Computed values

Calculations on cubic PtMg3(110) surface (Pm-3m, #221) (same orientation, cut at a different position) with r2SCAN yield a surface energy σ of 1.14 J/m². With MACE-MPA-0+D3(BJ) (machine-learned potential), we obtain for triclinic ScTaO4 (scandium orthotantalate) (P1, #1) a Hill shear modulus of 76.32 GPa, an E_Hill of 198.9 GPa, a maximum phonon frequency at Γ (simulation cell) of 841.8 cm-1, a relative energy vs. P2/c ordering of 41.79 meV atom⁻¹, a Poisson's ratio from the Hill-averaged bulk and shear moduli of 0.303 and a vL (polycrystal) of 6.302 km s⁻¹. Calculations on a vacancy on the S sublattice (VS) in rhombohedral Zn2SeS (R3m, #160) with HSE06 (remark: further charges may be stable) yield a (0/2+) level relative to the valence band maximum of 1.35 eV, a (0/2+) level's depth below the conduction band minimum of 1.26 eV, a (2-/0) level relative to the valence band maximum of 2.42 eV and a (2-/0) level's depth below the conduction band minimum of 0.19 eV. Calculations on a Na interstitial defect (Na_{i}) in Sr0.2Ti0.2O0.6 glass with HSE06 (remark: this method missed its lab check; a learned potential made the glass; only 2 of 6 sites gave a value) yield a site-to-site standard deviation of the vertical transition level (0 → +1) relative to the valence band maximum of 0.27 eV. With r2SCAN+rVV10, we obtain for orthorhombic Na5CsSb2 (Immm, #71) a mean atomic volume of 38.0 A^3/atom. With HSE06, we obtain for S-site Cl (ClS) (next to 1 Ca and 3 Mo) in Chevrel phase Mo6CaS8 (site fraction 1/16) a D(E) averaged from about 0.4 eV below to about 0.4 eV above EF of 0.371 states/eV per atom. With HSE06 + SOC, we obtain for orthorhombic Au7Rb3 (Cmmm, #65) a ni at room temperature of 8e+20 per cm³, a ni at 600 K of 8.2e+20 per cm³ and a ni at 900 K of 8.7e+20 per cm³. Calculations on a neutral vacancy on the La sublattice (VLa) (site 3 of 3) in tetragonal Al4InLa5 (P4/mmm, #123) (40 atoms per supercell, pure elements as reference) with PBEsol yield a ΔEf of 1.79 eV. Calculations on cubic ZnO (zinc(II) oxide) (F-43m, #216) with r2SCAN+rVV10, without spin-orbit coupling, over all directions yield an electron effective mass m* of 0.19 m_0. In the lab, ZnO (wurtzite, P63mc) shows an electron mass of 0.28 m_e (isotropic). With PBEsol, we obtain for tetragonal TiSrN2 (P4/nmm, #129) a lowest q = 0 optical phonon frequency ν_opt (minus sign if imaginary) of 112.0 cm-1, an average lattice thermal conductivity at room temperature of 10.17 W m-1 K-1, a basal-plane (⊥ c) lattice thermal conductivity at room temperature of 10.60 W m-1 K-1, a lattice thermal conductivity in the c direction at room temperature of 9.304 W m-1 K-1 and an average lattice thermal conductivity of the isotopically pure crystal at room temperature of 10.24 W m-1 K-1. With r2SCAN with HSE06 band edges, we obtain for crystalline HfTaN2 on amorphous ZrO2 with 2 O/nm² between them (remark: a learned potential made the glass; doubtful) a φBp of 4.084 eV. Calculations on Er on Cd's site in CdAl4Sb4S (R3m) (in the growth that favours it most) with r2SCAN+rVV10 with HSE06 band edges (remark: further charges may be stable) yield an E_f(q = +1, EF = E_VBM) of 0.74 eV and an E_f(q = -1, EF = E_VBM) of 3.35 eV. Calculations on hexagonal CoTi3Zr3As2 (P-62m, #189) with r2SCAN yield a principal EFG component Vzz at the As site of -3.02 ×10²¹ V/m², an electric field gradient asymmetry η at the arsenic nucleus of 0.00, an As quadrupolar coupling magnitude of 22.7 MHz and a highest NQR transition frequency for As of 11.4 MHz. Calculations on trigonal Ga6NiMgCa2 (P-3m1, #164) with r2SCAN yield an unscreened Drude plasma frequency ħω_p of 4.75 eV, a minimum unscreened plasma energy over polarizations of 4.04 eV, a lowest plasmon frequency of 13.04 eV, a Q_LSP (−ε′/ε″) at 633 nm of 0.15, a fraction of incident sunlight absorbed by an opaque specimen of 37 % and a visible light transmittance of a 10 nm film of 24 %. Calculations on orthorhombic Fe11O16 (Imma, #74) with r2SCAN+U yield a calculated lowest direct bandgap of 0.60 eV. With r2SCAN, we obtain for orthorhombic Sn2In2CuAgS8 (Imm2, #44) a largest component of the Pockels tensor of 1.54 pm/V, a max. electro-optic FOM (n³r) of 36.6 pm/V and a maximum n³r/ε with ε along the applied field of 2.70 pm/V. With r2SCAN+rVV10, we obtain for hexagonal BN (boron nitride) (P-6m2, #187) (under 1.5 GPa pressure) a calculated smallest valence-to-conduction band gap at the same k-point of 5.039 eV. In the lab, BN (hexagonal (h-BN), P63/mmc) shows a smallest direct gap of 6.4 eV (film, 300 K, photocurrent spectroscopy). With PET-OMAD-S+D3(BJ) (machine-learned potential), we obtain for tetragonal In3Ru (P42/mnm, #136) (+1% biaxial strain parallel to (110)) (remark: without LO-TO splitting) a maximum zone-center phonon frequency (no LO-TO splitting) of 263 cm-1. Calculations on V on Sn's site in chalcopyrite CdSnAs2 (I-42d) with r2SCAN+rVV10 with HSE06 band edges yield a number of unpaired electrons in the 0 charge state of 1. Calculations on tetragonal Pt2Pd2SeS3 (P-4m2, #115) with r2SCAN yield a Drude plasma frequency of 0.37 eV, a square root of the mean-square Fermi velocity of 1.42 ×10⁵ m/s, a bulk resistivity × electron mean free path of 563 ×10⁻¹⁶ Ω m², a minimum plasma energy ħω_p of 0.28 eV, an ωp,max of 0.41 eV and an electrical resistivity times electron mean free path (ρ·λ) for transport along the best axis of 483 ×10⁻¹⁶ Ω m². Calculations on tetragonal SnCoMg30O32 (P4/mmm, #123) with HSE06 yield a calculated VBM–CBM gap of 2.25 eV. Calculations on rhombohedral KFeO2 (potassium monoferrite) (R3, #146) (transition: Néel) with r2SCAN linear response yield a Curie-Weiss temperature from linear response of -1567 K. Calculations on tetragonal AgAlSe2 (silver aluminum diselenide) (P42/m, #84) (300 K) with r2SCAN+rVV10 yield a median mean free path (MFP) of heat-conducting phonons of 12 nm, a median vg of heat-carrying phonons of 1.9 km s⁻¹ and a median lifetime of heat-carrying phonons of 5.1 ps. Calculations on orthorhombic AuCdTi4 (Pmmn, #59) (superlattice, 2/2 stacking) with mBEEF (remark: doubtful: it includes the strain energy of another functional's geometry) yield a formation energy of -0.26 eV atom⁻¹.